Calculated properties

## Sm2Mo4O15 (P-1)
DFT-r2SCAN results
bulk modulus B: 62 GPa

## a-Si$_{0.89}$B$_{0.06}$Ca$_{0.05}$O$_{0.459}$N$_{0.974}$
r2SCAN+rVV10 results
remark: a learned potential made the glass
dielectric constant (electronic part): 3.40
static dielectric constant ε$_{0}$: 7.23

## Ge1 Hf3 O8 (I-42m), point defect $\mathrm{V_{Hf}}$, Wyck. 2a, frac. coords. 0 0 0, most defect-favoring growth limit
r2SCAN with HSE06 band edges results
remark: further charges may be stable
defect formation energy at the valence band maximum (q = +2): 5.38 eV
defect formation energy at the valence band maximum (q = 0): 8.45 eV
defect formation energy at the valence band maximum (q = -1): 10.28 eV
defect formation energy at the valence band maximum (q = -2): 11.47 eV
defect formation energy at the valence band maximum (q = -3): 12.47 eV
defect formation energy at the valence band maximum (q = -4): 14.01 eV

## Ba2 Br2 O1 (Ibam)
r2SCAN+rVV10 and r2SCAN results
Fröhlich polaron constant α of conduction electrons: 3.30
binding energy of the electron polaron: 96 meV
electron-polaron mass m$_{pol}$: 1.2 mₑ
α$_{h}$: 8.22
average ħω_LO: 28 meV

## As2 Cd1 O7 Ra1 (P-1)
DFT-r2SCAN results
average QTAIM atomic volume of Ra: 27.5 Å3
average QTAIM atomic volume of Cd: 15.0 Å3
average QTAIM atomic volume of As: 7.8 Å3
average QTAIM atomic volume of O: 15.6 Å3

## Ag1 Mg1 Sn2 Te4 (P2/m)
r2SCAN+rVV10 results
mean Bader charge on silver atoms: 0.22 e
mean Bader charge on magnesium atoms: 1.61 e
mean Bader charge on tin atoms: 0.75 e
mean Bader charge on tellurium atoms: -0.83 e

## Sc$_{2}$Te$_{3}$ (scandium(III) telluride) (P-31c), at a temperature of 600 K
r2SCAN+rVV10 results
cubic force at classical thermal amplitudes (% of harmonic): 27
Γ$_{4ph}$ as a percentage of Γ$_{total}$ for heat-carrying phonons: 8

## Ba2Pt4Ga3Bi (P-4m2)
DFT-r2SCAN results
Ba-site V$_{zz}$: 3.08 ×10²¹ V/m²
η of the EFG at Ba: 0.31
abs(C$_{Q}$) for Ba: 17.6 MHz
Ba NQR frequency ν$_{NQR}$ (highest line): 8.93 MHz
Bi-site V$_{zz}$: -27.6 ×10²¹ V/m²
η of the EFG at Bi: 0.00

## sibirskite (CaBO$_{2}$(OH)), conduction electrons
HSE06 with spin–orbit coupling results
thermopower at 900 K for a doping level of 1e+18 cm⁻³: -553 μV K⁻¹
thermopower at 900 K for a doping level of 1e+19 cm⁻³: -356 μV K⁻¹
thermopower at 900 K for a doping level of 1e+20 cm⁻³: -171 μV K⁻¹

## B2 Cu1 Ni6 (Immm)
DFT-r2SCAN results
interband ε$_{2}$ at 0.5 eV: 126
interband ε$_{2}$ at 0.75 eV: 73
interband ε$_{2}$ at 1 eV: 51
interband ε$_{2}$ at 1.25 eV: 43
interband ε$_{2}$ at 1.5 eV: 32
interband ε$_{2}$ at 2 eV: 21

## O4 S1 Te1 (Ima2)
DFT-r2SCAN results
splitting of the top two valence bands: 0.42 eV

## Mn3 Nb1 O24 P6 (R3), (10-11) facet, terminated by O (out of 3 O), with Mn, P (out of PO) and O beneath
DFT-r2SCAN results
remark: The work function lies outside the usual range, so it may be wrong
WF: 6.81 eV

## C6H6Au2N4Sn (C2/c)
r2SCAN+rVV10 results
2p-projected electron count per C site in the occupied bands: 2.9
occupied C 2p band center relative to the valence band maximum: -4.17 eV
2p-projected electron count per N site in the occupied bands: 3.6
occupied N 2p band center relative to the valence band maximum: -4.10 eV
1s-projected electron count per H site in the occupied bands: 0.6
occupied H 1s band center relative to the valence band maximum: -4.50 eV

## Ga1 Mn2 (I4/mmm)
DFT-r2SCAN results
calculated band gap E$_{g}$: 0.00 eV
experimental value: Ga1 Mn2 (tetragonal DO22, I4/mmm): band gap = 0 eV (a metal, no gap)

## Au1 Ga1 Mg1 Pd1 (F-43m)
DFT-r2SCAN results
remark: metallic, and in good metals electrons carry most of the heat
B/G: 4.20
P-wave velocity V$_{P}$: 3.93 km/s
transverse sound velocity: 1.67 km/s
Debye sound velocity v$_{D}$: 1.89 km/s
Debye temperature (Θ$_{D}$): 224 K
minimum lattice thermal conductivity: 0.64 W/m·K

## Se10 Sn4 Ti1, neutral point defect $\mathrm{V_{Se}}$ (site 1 of 5) in a sheet, 30-atom supercell, elemental reference states
DFT-r2SCAN results
defect formation enthalpy ΔH$_{f}$: 1.16 eV

## epsilon-vanadyl phosphate (Cc), valence-band holes
HSE06 with spin–orbit coupling results
thermopower at 900 K for a doping level of 1e+18 cm⁻³: 818 μV K⁻¹
thermopower at 900 K for a doping level of 1e+19 cm⁻³: 620 μV K⁻¹
thermopower at 900 K for a doping level of 1e+20 cm⁻³: 421 μV K⁻¹
thermopower at 900 K for a doping level of 1e+21 cm⁻³: 223 μV K⁻¹

## B2 Fe3 Gd1 (P6/mmm), double counting: fixed, bands: r2scan, kelvin: 600
r2SCAN+DMFT at 600 K with a fixed double counting, paramagnetic results
band gap of the paramagnetic state from DMFT: 0.0 eV
max. long-lived local moment m$_{z}$ (DMFT, PM phase): 0.70 Bohr magnetons
max. local √⟨m_z²⟩ (DMFT): 1.86 Bohr magnetons

## Ru4Zn3NiP4 (P-43m)
HSEsol results
lowest optical phonon frequency at Γ (imaginary shown as negative): 81.26 1/cm

## Co1 La3 Sn7 (Amm2)
DFT-r2SCAN results
interband ε$_{2}$ at 0.5 eV: 64
interband ε$_{2}$ at 0.75 eV: 43
interband ε$_{2}$ at 1 eV: 36
interband ε$_{2}$ at 1.25 eV: 33
interband ε$_{2}$ at 1.5 eV: 30
interband ε$_{2}$ at 2 eV: 24

## Ge2 S3 Sb1 (P-1), neutral point defect $\mathrm{V_{Ge}}$ (3-fold site), 36-atom supercell, elemental reference states
DFT-HSE06 results
remark: doubtful: it includes the strain energy of another functional's geometry
defect formation enthalpy ΔH$_{f}$: 0.78 eV

## Ti2Co2NiCuInGa (Pmm2)
DFT-r2SCAN results
shear elastic modulus: 78 GPa
modulus of elasticity: 202 GPa

## Al3 Ni4 Zr1 (R-3m)
DFT-r2SCAN results
Zr-site V$_{zz}$: -5.76 ×10²¹ V/m²
η of the EFG at Zr: 0.00
abs(C$_{Q}$) for Zr: 24.5 MHz
Zr NQR frequency ν$_{NQR}$ (highest line): 7.35 MHz

## tetragonal BiOBr (P4/nmm), electrons
r2SCAN with spin–orbit coupling results
peak τ-scaled power factor σS²/τ at 300 K: 4.4 ×10¹⁰ W/(m K² s)
peak τ-scaled power factor σS²/τ at 600 K: 14 ×10¹⁰ W/(m K² s)
peak τ-scaled power factor σS²/τ at 900 K: 23 ×10¹⁰ W/(m K² s)

## Sc2MgFe (P4/mmm)
DFT-r2SCAN results
mean Bader charge on scandium atoms: 1.22 e
mean Bader charge on magnesium atoms: -0.12 e
mean Bader charge on iron atoms: -2.32 e

## scheelite lutetium orthovanadate, +3% [100]/[001] shear strain
DFT-r2SCAN results
remark: without LO-TO splitting
highest optical phonon frequency at Γ: 844 1/cm
experimental value: unstrained LuVO4 (I41/a): highest zone-centre phonon = 830 cm⁻¹ (Raman)

## Co2 Ge2 La1 (I4/mmm)
DFT-r2SCAN results
degree of elongation of the equilibrium particle shape: 1
flatness of the crystal's equilibrium form: 1.446
area-weighted mean surface energy from the Wulff construction: 1.25 J/m²
formation energy of a 5 nm nanoparticle: -0.357 eV per atom
Wulff shape sphericity Ψ: 0.91

## Rb4NaTl3Br8 (R-3m)
r2SCAN+rVV10 results
formation energy relative to the convex hull: 32 meV per atom
cohesive energy of the solid: 3.00 eV per atom
density: 4.56 g/cm^3
SOC-corrected formation energy: -1.509 eV per atom

## Zn3BeO4 (I-42m), at 300 K
DFT-r2SCAN results
frequency at which the normalised accumulated lattice thermal conductivity for 100 nm crystallites reaches 50%: 95 1/cm
frequency at which the normalised accumulated lattice thermal conductivity for 100 nm crystallites reaches 90%: 183 1/cm

## H6 Ir1 Li3 (Pnma), conduction electrons
HSE06 with spin–orbit coupling results
thermopower at 900 K for a doping level of 1e+18 cm⁻³: -618 μV K⁻¹
thermopower at 900 K for a doping level of 1e+19 cm⁻³: -420 μV K⁻¹
thermopower at 900 K for a doping level of 1e+20 cm⁻³: -228 μV K⁻¹
thermopower at 900 K for a doping level of 1e+21 cm⁻³: -77 μV K⁻¹

## Al2 Cr1 V6 (P-3m1)
DFT-r2SCAN results
abs(C$_{Q}$) for Al: 4.31 MHz
Al NQR frequency ν$_{NQR}$ (highest line): 1.27 MHz

## BaHgCr2O8 (R-3)
DFT-HSE06 results
calculated band gap E$_{g}$: 3.51 eV